## FeTeSe (space group Pmn21), +1.5% axial strain in the [010] direction
DFT (PBE) results
remark: without LO-TO splitting
maximum zone-center phonon frequency (no LO-TO splitting): 274 cm⁻¹

## Al5VHfSi (space group Pmm2)
DFT (PBE) results
volumetric mass density: 5.23 g cm⁻³
formation energy with respect to competing phases: 49 meV atom⁻¹
energy of cohesion: 4.50 eV atom⁻¹
electronic density of states at the Fermi level N(EF): 0.30 per eV per atom

## lead selenate (PbSeO4) (space group I41/a)
DFT (r2SCAN) results
formation enthalpy: -1.03 eV atom⁻¹
measured: PbSeO4 (P21/c): formation enthalpy = -609.2 kJ/mol (298 K)

## GaNaTe2 (space group I4/mcm)
an independent-particle absorption spectrum (r2SCAN+rVV10, shifted to HSE06's gap) results
birefringence value (Δn) at λ = 589 nm: 0.362
real refractive index (589 nm): 3.44
computed energy of the absorption threshold above the fundamental gap: 1.32 eV

## Cu2Li13N5 (space group P6/mmm)
the RPA on formation and cohesion (on PBEsol's orbitals) results
RPA formation energy: -0.39 eV atom⁻¹
cohesive energy in the random-phase approximation: 2.87 eV atom⁻¹

## TiNb4N5 (space group Immm)
PET-MAD-S 1.6 (machine-learned potential) results
lowest zone-center optical phonon frequency (negative if imaginary): -34.12 cm⁻¹

## Cu2AgNi (space group P4/mmm)
DFT (r2SCAN) results
near-Fermi-level density of states (DOS, window half-width ≈ 0.2 eV): 0.496 states/eV per atom
Hill shear modulus: 50.46 GPa
Hill-averaged Young's modulus: 136.7 GPa
elastic stiffness c11: 196.7 GPa
elastic stiffness c12: 128.3 GPa
elastic stiffness c13: 144.1 GPa

## IrRhEu (space group Imma)
the Hubbard-I limit (on PBEsol, with multiplets scaled to measurement) results
f-ion valence in the Hubbard-I approximation: 3
energy to transfer an electron from the valence band to the f shell (Hubbard-I): 0.3 eV

## manganese phosphide (MnP) (space group Fm-3m)
DFT (r2SCAN) results
volumetric mass density: 4.57 g cm⁻³
energy of cohesion: 3.77 eV atom⁻¹
electronic density of states at the Fermi level N(EF): 0.336 per eV per atom
measured: MnP (Pnma): density = 5.706 g/cm³ (X-ray)

## K4BrF3 (space group Pm-3m)
DFT (LDA) results
bulk elastic modulus: 29 GPa

## Mo2FeCdO8 (space group P2)
DFT (r2SCAN) results
volume per atom: 11.6 Å3/atom

## CdAs2O6 (space group P-31m)
diffusion Monte Carlo on cohesion (with LDA's fixed nodes, against r2SCAN) results
DMC correction to E_coh: 0.01 eV atom⁻¹

## zinc difluoride (ZnF2) (space group Fm-3m)
r2SCAN+U results
volume per atom: 10.3 Å3/atom
measured: ZnF2 (P42/mnm): volume = 11.56 Å³/atom (diffraction)

## NiRb2Br6 (space group P2/m)
r2SCAN+rVV10 results
volumetric mass density: 3.97 g cm⁻³
formation energy with respect to competing phases: 46 meV atom⁻¹
energy of cohesion: 2.83 eV atom⁻¹

## Tc2Pr2O7 pyrochlore
DFT (r2SCAN) results
remark: 4f moments left out
highest magnetic moment on any atom: 1.71 Bohr magnetons
saturation magnetic polarisation Js: 0.00 T
ferromagnetic stabilization energy relative to the lowest competing magnetic order: -66 meV per magnetic atom

## copper monoselenide (CuSe) (space group F-43m)
r2SCAN+rVV10 results
volumetric mass density: 5.96 g cm⁻³
energy of cohesion: 3.58 eV atom⁻¹
electronic density of states at the Fermi level N(EF): 0.79 per eV per atom
measured: CuSe (P63/mmc): cohesive energy = 603 kJ/mol, or 3.12 eV per atom (heats of formation); CuSe (klockmannite, P63/mmc): density = 6.122 g/cm³ (298 K, X-ray density)

## IrCaAs (space group Cmcm)
DFT (r2SCAN) results
formation enthalpy: -0.85 eV atom⁻¹

## WAs2 (space group C2/m)
r2SCAN+rVV10 results
net spin moment: 0.00 Bohr magnetons per atom

## γ-manganese(III) oxyhydroxide (space group P21/c)
DFT (PBE) results
volume per atom: 8.7 Å3/atom
measured: volume = 8.45 Å³/atom (diffraction)

## MnNaAs (space group P4/nmm)
DFT (PBE) results
volumetric mass density: 4.23 g cm⁻³
formation energy with respect to competing phases: -103 meV atom⁻¹
energy of cohesion: 3.06 eV atom⁻¹
measured: density = 4.09 g/cm³ (Cu2Sb type, measured density)

## A-type europia (space group P-3m1)
DFT (r2SCAN) results
net spin moment: 2.40 Bohr magnetons per atom

## Li2PtNbO2 (space group P-6m2)
r2SCAN, harmonic results
lowest Γ-point optical phonon frequency (r2SCAN, negative if imaginary): 48 cm⁻¹
r2SCAN maximum zone-center phonon frequency without the nonanalytic correction: 673 cm⁻¹
softest cell-doubling zone-boundary phonon in r2SCAN (imaginary frequencies given as negative): 30 cm⁻¹
largest imaginary phonon frequency (r2SCAN, given as negative, 0 if none): 0 cm⁻¹
r²SCAN maximum phonon frequency ω_max: 675 cm⁻¹
avg. phonon freq. (DFT, r2SCAN): 339 cm⁻¹

## hexagonal magnesium boron nitride
r2SCAN+rVV10 results
net spin moment: 0.00 Bohr magnetons per atom

## CuNbSi2 (space group P4/nmm)
DFT (r2SCAN) results
formation enthalpy: -0.45 eV atom⁻¹